Computed values

Within DFT (r2SCAN), CaAs₂O₆ [P3̄1m, #162] is found to have a mass density of 4.568 g/cc, a nearest-neighbor distance averaged over all atoms of 1.898 Å, a length of lattice vector a of 4.848 Å, a unit-cell parameter c of 5.108 Å and a mean bond length at the As site for 6-fold coordination of 1.837 Å. Experiment gives it a = 4.82, c = 5.07 Å. wurtzite gallium mononitride was studied in HSE06@PBE, where its calculated smallest valence-to-conduction band gap at the same k-point equals 3.208 eV. In experiments on it, the band gap is 3.44 eV (hexagonal, 298 K). Within r²SCAN+rVV10, SbICl₂ [P1̄, #2] is found to have a mean atomic volume of 35 Å3/atom. KFeGeO4 [P63] was studied in DFT (r2SCAN), where its magnetic moment per atom equals 0.0 μ_B/atom. Within r²SCAN+D4, NO₂ (nitrogen(IV) oxide) [P6₃mc, #186] is found to have a mass density of 1.97 g/cc and a signed distance to the hull of all other phases (positive above) of 110 meV per atom. In experiments on NO2 (solid, Im-3), the density is 1.979 g/cm³ (78 K). Within DFT (PBEsol), In₃N₂P [P3m1, #156] (remark: doubtful) is found to have a phonon-induced electrical resistivity parallel to the basal plane at 300 K of 39.75 uOhm cm, a c-axis resistivity due to electron-phonon scattering at 300 K of 75.78 uOhm cm, a λep of 0.187 and an electronic MFP λe (T = 300 K) of 23.23 nm. Within DFT (r2SCAN), Al₂Pt₂Rb [I4/mmm, #139] is found to have a mass density of 7.42 g/cc, an atomization energy per atom of 4.46 eV per atom and a DOS(EF) of 0.425 per eV per atom. Cs₃Fe₄P₄O₁₆ [P1, #1] was studied in DFT (r2SCAN) (remark: the magnetic order is undecided), where its magnetic moment per atom equals 0.6 μ_B/atom. Within DFT (PBEsol), KNbO₃ (potassium metaniobate) [Pnma, #62] is found to have a mean atomic volume of 13 Å3/atom. Experimentally, KNbO3 (P4mm) has a volume of 12.98 Å³/atom (diffraction). GaCuNi [P3m1, #156] was studied in DFT (PBEsol), where its DOS near EF (about ±0.2 eV) equals 0.561 states/eV per atom, its mean Fermi speed equals 4.776 10⁵ m/s, its VRH shear modulus G equals 45.93 GPa, its VRH-averaged elastic modulus E equals 125.0 GPa, its elastic constant C11 equals 200.3 GPa and its elastic constant C12 equals 121.8 GPa. Within r²SCAN+rVV10, BiPbBaSb [Pmmm, #47] is found to have a solar absorption efficiency of a flat surface of 26 %, a Q_LSP (−ε′/ε″) at 532 nm of 1.14, a R(532 nm) of 72 %, a visible light transmission (VLT) at 10 nm film thickness of 26 % and a polarised reflectance contrast ΔR at 532 nm of 5 points. GaY₂ScN₄ [R3̄m, #166] was studied in PET-OMAD-S+D3(BJ) (machine-learned potential), where its lowest optical-branch frequency at the BZ center (negative for an imaginary mode) equals 84.69 cm-1. Sr2HfZrO6 [C2/m] was studied in DFT (r2SCAN), where its mass density equals 6.51 g/cc, its signed distance to the hull of all other phases (positive above) equals 4 meV per atom and its atomization energy per atom equals 6.89 eV per atom. Within EAM (force field), TiW [Pm-3m] (-2.4% uniaxial strain along [111]) is found to have an E(ε) − E(0) of 10.36 meV per atom and a uniaxial stress (tension positive) of -8.594 GPa. Within PBEsol, fully quasi-harmonic, rock-salt SnAs [Fm-3m] is found to have a fully quasi-harmonic average linear thermal expansivity at 300 K using the PBEsol functional of 18.9 10⁻⁶/K. CsSeO₂F [Cm, #8] was studied in DFT (r2SCAN), where its mean atomic volume equals 20 Å3/atom. CuPt-ordered InSb₀.₅As₀.₅ was studied in r²SCAN+rVV10, where its magnetic moment per atom equals 0.0 μ_B/atom. Within DFT (r2SCAN), In3GaSn [P21/m] is found to have an E_form of 0.1 eV per atom. Within r²SCAN, an upper bound, KNaCa2Cl6 [R3] is found to have a ferroelectric double-well depth of 19.5 meV per atom and a barrier height ΔE for switching the polarization from +P to −P of 19.5 meV per atom. Pb₂BF₇ [Cm, #8] was studied in r²SCAN+rVV10, where its mass density equals 6.35 g/cc, its signed distance to the hull of all other phases (positive above) equals 13 meV per atom and its atomization energy per atom equals 4.68 eV per atom. Within SevenNet-l3i5 (machine-learned potential), SnLiSr [P6₃/mmc, #194] is found to have an E_form of -0.5 eV per atom. Within hybrid DFT (HSE06), β-trigermanium tetranitride is found to have a calculated Eg (direct) of 3.74 eV and a mass density of 5.29 g/cc. As measured, Ge3N4 (rhombohedral, R-3) has a density of 5.25 g/cm³ (pycnometry). Within DFT (r2SCAN), Ni₂SbTe [P6̄m2, #187] is found to have a calculated Eg of 0.0 eV. Within r²SCAN+rVV10, K2MgBr2Cl2 [I4/mmm] is found to have a magnetic moment per atom of 0.0 μ_B/atom.